First-principles data

Ag3PS4 (Cm), no spin by hybrid DFT (HSE06) -> theoretical least direct gap 2.45 eV, density 4.56 g/cm³ [experiment: Ag3PS4 (Pmn21): band gap 2.43 eV (powder, diffuse reflectance)]
KTaBr3Cl3 (R3m) by hybrid DFT (HSE06) -> theoretical least direct gap 2.91 eV, theoretical band gap with spin-orbit coupling 2.78 eV, theoretical least direct gap with spin-orbit coupling 2.78 eV